Measured properties

By experiment, one obtains for PbFCl (matlockite, P4/nmm, 6 atoms per cell) a unit cell volume of 121.8 Å³.
By experiment, one obtains for KY2Ti2S2O5 (P4/mmm, 12 atoms per cell, diffraction) a unit cell volume of 205.3 Å³.
Measurements on TlCl (cubic, Pm-3m, Z = 1, 298 K, asymmetric X-ray film method) yield a unit cell volume of 56.73 Å³.
By experiment, one obtains for NaAlSi (tetragonal anti-PbFCl type, P4/nmm, Z = 2, single crystal, single-crystal X-ray diffraction) a unit cell volume of 125.3 Å³.